Compound & Space group & System & Method & Remark & Result & observed \\
\hline
Sr3BC2H & #123 & - & hybrid DFT (HSE06) & - & E_form 0.00 eV/atom & - \\
Zr2P2SeS & #99 & - & DFT (r2SCAN) & - & mass density 5.15 g cm⁻³; cohesive energy 5.28 eV/atom; D(EF) 0.22 per eV per atom & - \\
KSbF6 & #148 & - & DD-r2SCANH with spin-orbit coupling & - & calculated energy gap 11.90 eV & - \\
Ra3CoO4 & #167 & - & DFT (r2SCAN) & - & mass density 8.19 g cm⁻³; cohesive energy 4.83 eV/atom & - \\
FeSi-type OsSi & - & - & hybrid DFT (HSE06) & - & calculated direct band gap 1.204 eV & band gap 0.34 eV (cubic) \\
Cs2LiVO4 & #36 & - & r2SCAN+rVV10 & - & mass density 4.38 g cm⁻³; cohesive energy 4.93 eV/atom & - \\
rhombohedral perovskite CsGeI3 & - & - & HSE06 with spin-orbit coupling & - & single-axis share of the spin texture at the conduction band minimum in HSE06 50 %; CB-edge spin splitting Δc from HSE06 46 meV; HSE06 band-gap energy (SOC included) 0.99 eV; fraction of the valence-band-edge spin texture along a single axis (HSE06) 50 %; VB-edge spin splitting Δv from HSE06 0.000 meV; αR (CBM, HSE06) 0.93 eV Å & band gap 1.51 eV (20 K, band-edge photoluminescence peak) \\
marcasite-type RuAs2 & - & - & DFT (PBE) & - & calculated direct band gap 0.779 eV & - \\
NaAgBi2S4 & #74 & - & hybrid DFT (HSE06) & - & calculated direct gap Eg^dir 2.24 eV & - \\
Ba6O5(OH)2 & #1 & - & DFT (r2SCAN) & - & E_form -2.47 eV/atom & - \\
CsCl-type YMg & - & - & PET-OMAD-S (machine-learned potential) & - & bulk modulus 41 GPa & bulk modulus 42 GPa (Voigt average from measured stiffnesses) \\
RuIrCuPt & #99 & - & DFT (PBEsol) & - & basal-plane ρλ 6.671 10⁻¹⁶ Ω m²; ρλ along the c-axis 11.95 10⁻¹⁶ Ω m²; νH 0.275; aggregate compressional wave velocity VP 5.306 km s⁻¹; transverse elastic wave velocity in the polycrystal 2.958 km s⁻¹; ΘD (elastic) 411.8 K & - \\
La2GaPS6 & #7 & - & hybrid DFT (HSE06) & - & calculated direct gap Eg^dir 3.09 eV & - \\
In2GaSb3 & I-4m2 & - & DFT (PBE) & - & E_form -0.12 eV/atom & - \\
CsTlF3 & #225 & - & r2SCAN+rVV10 & - & mass density 6.12 g cm⁻³; cohesive energy 3.63 eV/atom & - \\
BaPd2P2 & I4/mmm & wavelength: 633, thickness: 10 & DFT (PBEsol) & - & CIELAB b* 15; CIELAB chroma 16; flat-surface absorptance averaged over the solar spectrum 45 %; daylight transmittance at a film thickness of 10 nm 58 %; hyperbolic window width ΔE 0.00 eV; reflectance difference between polarizations at 633 nm 21 points & - \\
LiMn4AlAs4 & #121 & - & DFT (r2SCAN) & - & mass density 4.47 g cm⁻³; cohesive energy 3.44 eV/atom & - \\
K2SnTe5 & #140 & - & HSEsol & - & E_form -0.60 eV/atom & - \\
TaMoN & #129 & - & DFT (PBEsol) & - & bulk modulus 329 GPa & - \\
AuGa & #62 & - & DFT (r2SCAN) & - & calculated energy gap 0.00 eV & band gap 0 eV (a metal, no gap) \\
Re2Si & #194 & - & DFT (PBEsol) & - & room-temperature resistivity 38.5 uOhm cm & - \\
CoTe & #194 & - & DFT (PBE) & doubtful & mean density of states in a window of roughly ±0.2 eV centred on EF 0.955 states/eV per atom & - \\
Cu3Au-type PtCu3 & - & P = 6 GPa & DFT (PBEsol) & - & a-axis lattice constant 3.633 angstrom; mass density 13.36 g cm⁻³; avg. NN distance rNN 2.569 angstrom; minimum distance from Pt to its nearest neighbors 2.569 angstrom; maximum distance from Pt to its first-shell neighbors 2.569 angstrom; ΔV/V -2.781 % & PtCu3 (ordered Cu3Au type, Pm-3m) at ambient pressure: a = 3.682 Å \\
Th2ReTc2Al & #63 & - & DFT (LDA) & - & μs (repulsion due to spin fluctuations) 0.21 & - \\
L11 PtPd & - & (11-20) surface plane, 7.0 Å thick layer & DFT (PBE) & - & surface energy σ 1.73 J m⁻² & - \\
YBiTe3 & P21/m & - & r2SCAN+rVV10 & - & mass density 6.44 g cm⁻³; energy relative to competing phases 39 meV/atom; cohesive energy 3.82 eV/atom & YBiTe3 (Bi2Te2S type, R-3m): density 6.7 g/cm³ (X-ray density) \\
ErFe2Si2 & #139 & - & DFT (PBE) & 4f moments left out & net spin moment 0.00 μ_B/atom & - \\
CrVO3F & #38 & transition: Curie & PBE+U fit to orders & - & Weiss constant from a fit to ordered spin states 131 K; spin-wave bandwidth from exchange constants fitted to magnetic orderings 195 meV; spin stiffness D (fit to magnetic orderings) 118 meV Å² & - \\
2H-ZnS & - & -0.8% (0001) biaxial strain & DFT (PBEsol) & without LO-TO splitting & highest phonon wavenumber at q = 0 (without LO–TO splitting) 341 cm-1 & unstrained ZnS (F-43m): highest zone-centre phonon 277 cm⁻¹ (Raman scattering at room temperature) \\
NbMo3 & #10 & - & DFT (LDA) & - & mean atomic volume 15.6 Å³ per atom & - \\
Ag3Cd2Fe3S8 & #9 & - & r2SCAN+rVV10 & - & mass density 4.66 g cm⁻³; energy relative to competing phases 61 meV/atom; cohesive energy 3.68 eV/atom & - \\
CsCl-type ScRu & - & +0.5% (001) biaxial strain & DFT (PBE) & - & mean atomic volume 16.7 Å³ per atom & unstrained ScRu (Pm-3m): volume 16.43 Å³/atom (diffraction) \\